Th3P4-type Zr3N4 by GGA-PBEsol => volume 10.8 Å³ per atom [expt.: volume = 10.94 Å³/atom (diffraction)]
Ba2MoSnAs4 (space group Pnma) by r²SCAN => volume 32.3 Å³ per atom
intermetallic Ba2PtCuZn6 (space group Fm-3m) by r²SCAN => volume 22.5 Å³ per atom
Os2Lu2Si2C (space group C2/m) by r²SCAN => volume 16.1 Å³ per atom